{"compound": "HfSn₃S₃Se₅", "space_group": "P3m1, no. 156", "method": "HSE06+D3(BJ)", "lowest optical phonon at the zone centre (negative if imaginary) [cm⁻¹]": 18.22}
{"compound": "Zr₂VAg", "space_group": "P4/mmm, no. 123", "method": "r²SCAN", "field gradient Vzz (Zr) [×10²¹ V/m²]": -0.45, "field gradient's asymmetry (Zr)": 0.00, "quadrupole coupling size (Zr) [MHz]": 1.90, "highest NQR line (Zr) [MHz]": 0.569, "field gradient Vzz (V) [×10²¹ V/m²]": 3.41, "field gradient's asymmetry (V)": 0.00}
{"compound": "Lu₅Ga₃", "space_group": "P6₃/mcm, no. 193", "method": "r²SCAN", "colour CIELAB (L*)": 78, "colour CIELAB (a*)": -3, "colour CIELAB (b*)": 3, "colour CIELAB (C*)": 4}
{"compound": "Ca₆Se₃O₂", "space_group": "C2/m, no. 12", "system": "biaxial ε∥ = -1%, (001) plane", "method": "PET-MAD-S 1.6 (machine-learned potential)", "volume [Å³/atom]": 22.3}
{"compound": "ZrRh₄Zn₂In", "space_group": "P4/mmm, no. 123", "method": "r²SCAN", "mean Bader basin volume (Zr) [Å³]": 12.0, "mean Bader basin volume (Rh) [Å³]": 17.8, "mean Bader basin volume (Zn) [Å³]": 11.7, "mean Bader basin volume (In) [Å³]": 14.2}
{"compound": "Pd₇ZnAs₂", "space_group": "I4/mmm, no. 139", "method": "r²SCAN", "electrons per atom (filled shells, Pd 4d)": 9.3, "band centre from the Fermi level (filled shells, Pd 4d) [eV]": -3.09, "electrons per atom (filled shells, Zn 3d)": 10, "band centre from the Fermi level (filled shells, Zn 3d) [eV]": -6.94, "electrons per atom (filled shells, As 4s)": 1.6, "band centre from the Fermi level (filled shells, As 4s) [eV]": -12.26}
{"compound": "CsYIn2I6", "space_group": "R3", "method": "r2SCAN+rVV10", "mean Bader basin volume (Cs) [Å³]": 41.5, "mean Bader basin volume (Y) [Å³]": 16.2, "mean Bader basin volume (In) [Å³]": 32.3, "mean Bader basin volume (I) [Å³]": 54.8}
{"compound": "PdAl₃", "space_group": "P2₁/m, no. 11", "system": "Cd replacing Al (3-fold site), with 5.56% cadmium", "method": "HSE", "density of states within about 0.4 eV of the Fermi level [states/eV per atom]": 0.220}
{"compound": "wurtz-kesterite Li₂ZnSnSe₄", "method": "BLYP", "volume [Å³/atom]": 27.0, "expt.": "volume 24.45 Å³/atom (296 K, diffraction)"}
{"compound": "YMn₂Se₄", "space_group": "Cmcm, no. 63", "method": "r²SCAN", "states at the Fermi level [per eV per atom]": 0.29}
{"compound": "Au₂Ga₂Sn", "space_group": "P3̄m1, no. 164", "method": "PET-OMat-S (machine-learned potential)", "formation energy [eV/atom]": -0.19}
{"compound": "Cd4Te3Se", "space_group": "P-43m", "method": "r2SCAN+rVV10", "shear modulus [GPa]": 14, "Young's modulus [GPa]": 37}